GGA-PBEsol gives Mg2AgInSe4 in I-42m a V/N of 26.7 A^3/atom.

r2SCAN meta-GGA gives CuMgPdF6 in P4_2nm, tetragonal a V/N of 12.0 A^3/atom.

HSE06 hybrid DFT gives IrTi4Al5 in P4/mmm, tetragonal a V/N of 15.6 A^3/atom.

r2SCAN meta-GGA gives PrRu2Si2 in I4/mmm, tetragonal a V/N of 17.5 A^3/atom.

r2SCAN+rVV10 predicts that C13H17ClN4O4 in P2_1, monoclinic has a V/N of 8.7 A^3/atom.

Experimentally, unstrained LiZnPO4 (Cc) has a volume of 11.97 Å³/atom (diffraction). r2SCAN meta-GGA gives LiZnPO4 in I-4, tetragonal (-1% uniaxial strain along [100]) a V/N of 11.7 A^3/atom.

rMS-RPBEl predicts that HfCoZn in Cmcm, orthorhombic (+1.5% uniaxial strain along [100]) has a V/N of 14.9 A^3/atom.

r2SCAN meta-GGA predicts that Ba6GaGe2 in Immm has a V/N of 42.1 A^3/atom.

r2SCAN meta-GGA predicts that NiCm6Si2S14 in P3, trigonal has a V/N of 21.6 A^3/atom.

Experimentally, VPd3 (I4/mmm) has a volume of 14.34 Å³/atom (diffraction). r2SCAN meta-GGA gives L12 VPd3 a V/N of 14.6 A^3/atom.

GGA-PBEsol gives Hf2CrIn in P4/mmm, tetragonal (+1.6% uniaxial strain along [100]) a V/N of 18.6 A^3/atom.

PET-OMat-S+D3(BJ) (machine-learned potential) predicts that CdZn6S7 in R3m, rhombohedral has a V/N of 20.2 A^3/atom.